At the DFT (r2SCAN) level, Ti$_{7}$TaC$_{8}$ in Fm-3m, No. 225 shows an EPC constant λ of 0.30, a percentage of the electron-phonon coupling constant λ from the three lowest branches of 11 %, a superconducting T$_{c}$ of 0.00 K, an anisotropic superconducting transition temperature of 0.00 K, a Sommerfeld constant γ including the electron-phonon factor (1 + λ) of 8.1 mJ/(K² mol of formula units) and a total DOS at the Fermi level (both spins) of 0.16 per eV per atom.
According to DFT (r2SCAN), HfTi$_{2}$N in Cmmm, No. 65 has an EPC constant λ of 0.24, a percentage of the electron-phonon coupling constant λ from the three lowest branches of 38 %, a superconducting T$_{c}$ of 0.00 K, an anisotropic superconducting transition temperature of 0.00 K, a Sommerfeld constant γ including the electron-phonon factor (1 + λ) of 4.5 mJ/(K² mol of formula units) and a total DOS at the Fermi level (both spins) of 0.39 per eV per atom.
At the PBEsol + spin-orbit coupling level, Y$_{3}$Mg$_{3}$Pt$_{2}$Cu in P-62m, No. 189 shows an EPC constant λ of 0.42, a percentage of the electron-phonon coupling constant λ from the three lowest branches of 21 %, a superconducting T$_{c}$ of 0.32 K, an anisotropic superconducting transition temperature of 0.33 K, a McMillan T$_{c}$ of 0.37 K and an Allen-Dynes superconducting critical temperature of 0.38 K.
According to DFT (r2SCAN), Zr$_{2}$NiP in P2$_{1}$/m, No. 11 has an EPC constant λ of 0.36, a percentage of the electron-phonon coupling constant λ from the three lowest branches of 19 %, a superconducting T$_{c}$ of 0.13 K, an anisotropic superconducting transition temperature of 0.14 K, a McMillan T$_{c}$ of 0.15 K and an Allen-Dynes superconducting critical temperature of 0.15 K.
At the DFT (PBEsol) level, Co$_{8}$Al in I4/mmm, No. 139 shows an EPC constant λ for minority-spin electrons of 0.63 and a minority-spin transport electron-phonon coupling constant of 0.70.
Experimentally, InSb (like A5) has a superconducting temperature of 4.8 K (metastable, quenched from 170 kbar into liquid N2). According to DFT (r2SCAN), indium antimonide-IV in Cmcm, No. 63 has an EPC constant λ of 0.92, a percentage of the electron-phonon coupling constant λ from the three lowest branches of 23 %, a superconducting T$_{c}$ of 4.0 K, an anisotropic superconducting transition temperature of 4.0 K, a McMillan T$_{c}$ of 4.2 K and an Allen-Dynes superconducting critical temperature of 4.4 K.
According to DFT (r2SCAN), WAl$_{12}$ in Im-3, No. 204 has an EPC constant λ of 0.30, a percentage of the electron-phonon coupling constant λ from the three lowest branches of 14 %, a superconducting T$_{c}$ of 0.00 K, an anisotropic superconducting transition temperature of 0.00 K, a Sommerfeld constant γ including the electron-phonon factor (1 + λ) of 10 mJ/(K² mol of formula units) and a total DOS at the Fermi level (both spins) of 0.25 per eV per atom.
According to DFT (r2SCAN), Nb$_{2}$MoSn in P4$_{2}$/mmc, No. 131 has an EPC constant λ of 0.61, a percentage of the electron-phonon coupling constant λ from the three lowest branches of 14 %, a superconducting T$_{c}$ of 3.4 K, an anisotropic superconducting transition temperature of 4.1 K, a McMillan T$_{c}$ of 3.8 K and an Allen-Dynes superconducting critical temperature of 3.9 K.
In experiments on YB12 (Fm-3m), the superconducting temperature is 4.7 K. According to DFT (r2SCAN), yttrium dodecaboride in Fm-3m, No. 225 has an EPC constant λ of 0.28, a percentage of the electron-phonon coupling constant λ from the three lowest branches of 24 %, a superconducting T$_{c}$ of 0.00 K, an anisotropic superconducting transition temperature of 0.00 K, a Sommerfeld constant γ including the electron-phonon factor (1 + λ) of 2.9 mJ/(K² mol of formula units) and a total DOS at the Fermi level (both spins) of 0.07 per eV per atom.
According to DFT (r2SCAN), TiTaC$_{2}$ in P4/mmm, No. 123 has an EPC constant λ of 0.52, a percentage of the electron-phonon coupling constant λ from the three lowest branches of 39 %, a superconducting T$_{c}$ of 2.8 K, an anisotropic superconducting transition temperature of 3.3 K, a McMillan T$_{c}$ of 3.4 K and an Allen-Dynes superconducting critical temperature of 3.5 K.
According to DFT (r2SCAN), MgCuSn in F-43m, No. 216 has an EPC constant λ of 0.28, a percentage of the electron-phonon coupling constant λ from the three lowest branches of 43 %, a superconducting T$_{c}$ of 0.00 K, an anisotropic superconducting transition temperature of 0.00 K, a Sommerfeld constant γ including the electron-phonon factor (1 + λ) of 3.0 mJ/(K² mol of formula units) and a total DOS at the Fermi level (both spins) of 0.33 per eV per atom.
According to PBEsol + spin-orbit coupling, Y$_{2}$Ni$_{2}$Sn in Immm, No. 71 has an EPC constant λ of 0.38, a percentage of the electron-phonon coupling constant λ from the three lowest branches of 39 %, a superconducting T$_{c}$ of 0.15 K, an anisotropic superconducting transition temperature of 0.23 K, a McMillan T$_{c}$ of 0.18 K and an Allen-Dynes superconducting critical temperature of 0.18 K.
At the DFT (r2SCAN) level, Sr2Ca2In2N in I41/amd shows an EPC constant λ of 0.24, a percentage of the electron-phonon coupling constant λ from the three lowest branches of 14 %, a superconducting T$_{c}$ of 0.00 K, an anisotropic superconducting transition temperature of 0.00 K, a Sommerfeld constant γ including the electron-phonon factor (1 + λ) of 5.7 mJ/(K² mol of formula units) and a total DOS at the Fermi level (both spins) of 0.28 per eV per atom.
At the DFT (r2SCAN) level, YNi2Al3 in P6/mmm shows an EPC constant λ of 0.23, a percentage of the electron-phonon coupling constant λ from the three lowest branches of 13 %, a superconducting T$_{c}$ of 0.00 K, an anisotropic superconducting transition temperature of 0.00 K, a Sommerfeld constant γ including the electron-phonon factor (1 + λ) of 6.8 mJ/(K² mol of formula units) and a total DOS at the Fermi level (both spins) of 0.39 per eV per atom.
According to DFT (r2SCAN), Co2Al9 in P21/c has an EPC constant λ of 0.27, a percentage of the electron-phonon coupling constant λ from the three lowest branches of 8 %, a superconducting T$_{c}$ of 0.00 K, an anisotropic superconducting transition temperature of 0.00 K, a Sommerfeld constant γ including the electron-phonon factor (1 + λ) of 8.1 mJ/(K² mol of formula units) and a total DOS at the Fermi level (both spins) of 0.25 per eV per atom.
According to PBEsol + spin-orbit coupling, ZrTiSbP in P6$_{3}$mc, No. 186 has an EPC constant λ of 0.13, a percentage of the electron-phonon coupling constant λ from the three lowest branches of 16 %, a superconducting T$_{c}$ of 0.00 K, an anisotropic superconducting transition temperature of 0.00 K, a Sommerfeld constant γ including the electron-phonon factor (1 + λ) of 3.0 mJ/(K² mol of formula units) and a total DOS at the Fermi level (both spins) of 0.28 per eV per atom.
At the DFT (r2SCAN) level, MgPd$_{6}$Bi in P4/mmm, No. 123 shows an EPC constant λ of 0.29, a percentage of the electron-phonon coupling constant λ from the three lowest branches of 34 %, a superconducting T$_{c}$ of 0.00 K, an anisotropic superconducting transition temperature of 0.00 K, a Sommerfeld constant γ including the electron-phonon factor (1 + λ) of 15 mJ/(K² mol of formula units) and a total DOS at the Fermi level (both spins) of 0.60 per eV per atom.
Measurements on YPd2Sn (Fm-3m) find an electron–phonon coupling constant of 0.7 (polycrystal, by McMillan's formula, inverted McMillan formula from Tc and the Debye temperature) and a superconducting temperature of 4.92 K (D0_3 (BiF3 type)). At the DFT (r2SCAN) level, full-Heusler YPd$_{2}$Sn shows an EPC constant λ of 1.91, a percentage of the electron-phonon coupling constant λ from the three lowest branches of 86 %, a superconducting T$_{c}$ of 6.2 K, an anisotropic superconducting transition temperature of 6.3 K, a McMillan T$_{c}$ of 5.5 K and an Allen-Dynes superconducting critical temperature of 6.6 K.